Simulation summary

Calculations on LuMg$_{2}$Cr$_{3}$S$_{8}$ [R$\bar{3}$m, no. 166] with r2SCAN meta-GGA yield a maximum local magnetic moment of 2.80 μB, a J$_{s}$ of 0.00 T and an energy change from FM to the most stable non-FM ordering of -3 meV per magnetic atom.
Calculations on Y2Mo2O7 [I41/a] with r²SCAN+U yield a maximum local magnetic moment of 1.15 μB, a J$_{s}$ of 0.34 T and an energy change from FM to the most stable non-FM ordering of 10 meV per magnetic atom.
In the lab, Mn2O3 (Pbca) shows an ordered moment of 3.3 μB (for Mn, 2 K, neutron powder diffraction). Calculations on Mn2O3 [Pnma] with r2SCAN meta-GGA yield a maximum local magnetic moment of 3.93 μB, a J$_{s}$ of 0.00 T and an energy change from FM to the most stable non-FM ordering of -18.2 meV per magnetic atom.
With DFT (PBEsol), we obtain for MnThN3 [Pm-3m] a maximum local magnetic moment of 1.43 μB, a J$_{s}$ of 0.00 T, a magnitude of the spin polarisation P at the Fermi energy of 0.00 % and an energy change from FM to the most stable non-FM ordering of -103 meV per magnetic atom.
As measured, MnS (Fm-3m) has an ordered moment of 5 μB (α, for Mn, 4.2 K). With r2SCAN meta-GGA, we obtain for alpha-manganese sulfide [Fm$\bar{3}$m, no. 225] a maximum local magnetic moment of 4.30 μB, a J$_{s}$ of 0.00 T and an energy change from FM to the most stable non-FM ordering of -116 meV per magnetic atom.
With vdW-DF-cx, we obtain for ThPa$_{2}$Te$_{3}$ [Cmcm, no. 63] (remark: the magnetic order is undecided) a maximum local magnetic moment of 0.57 μB, a J$_{s}$ of 0.10 T, a magnitude of the spin polarisation P at the Fermi energy of 39 % and an energy change from FM to the most stable non-FM ordering of 2 meV per magnetic atom.
With r2SCAN meta-GGA, we obtain for GaOsO$_{4}$ [P2$_{1}$/c, no. 14] a maximum local magnetic moment of 1.20 μB, a J$_{s}$ of 0.00 T and an energy change from FM to the most stable non-FM ordering of -132 meV per magnetic atom.
Calculations on MnHf$_{2}$TaN$_{5}$ [Cmc2$_{1}$, no. 36] with r2SCAN meta-GGA yield a maximum local magnetic moment of 3.64 μB, a J$_{s}$ of 0.00 T, a magnitude of the spin polarisation P at the Fermi energy of 0.00 % and an energy change from FM to the most stable non-FM ordering of -11 meV per magnetic atom.